DFT results

C10H6BrNO2 (P-1) by r2SCAN+rVV10 shifted to the HSE06 gap → calculated onset–gap separation (E<sub>onset</sub> − E<sub>gap</sub>) 0.10 eV, direct absorption onset at α = 10 μm⁻¹ 2.67 eV, absorption coefficient at 589 nm from direct transitions 0.00 per μm, photovoltaic efficiency limit of a 0.5 μm film from direct optical transitions 9.4 %
B11 TiAu (P4/nmm), +3.38% shear strain between [110] and [001] by HSE12 → lowest ω<sub>opt</sub>(Γ) (< 0 if imaginary) 105.8 cm⁻¹
Li2UN2 (P-3m1), (11-20) surface, 5.2 Å film by PET-OMat-S (machine-learned potential) → specific surface energy 1.1 J/m²
ZnAl<sub>4</sub>As<sub>4</sub>Se (R3m, rhombohedral) by r2SCAN meta-GGA → ∂P<sub>a</sub>/∂T at constant strain at room temperature 1.1 MPa/K, thermal pressure slope ∂P<sub>th</sub>/∂T along b at room temperature 1.1 MPa/K, compressive thermal stress along c per unit temperature rise in a fixed cell at room temperature 1.1 MPa/K
CaIn<sub>5</sub> (Cmmm, orthorhombic) by r2SCAN meta-GGA → real part ε<sub>1</sub> of the complex permittivity for 633 nm light -30, imaginary relative permittivity (2nk) at 633 nm 23
sodium rhodanide (Pnma, orthorhombic) by r2SCAN meta-GGA → volume per atom 19 Å^3/atom [measured: volume = 19.36 Å³/atom (diffraction)]
Sc<sub>3</sub>CS<sub>2</sub> (C2/m, monoclinic) by r2SCAN meta-GGA → elastic constant C<sub>46</sub> 15.0 GPa
Cs<sub>2</sub>BaNpSe<sub>4</sub> (P2/m, monoclinic) by r2SCAN+rVV10 → formation energy -1.8 eV per atom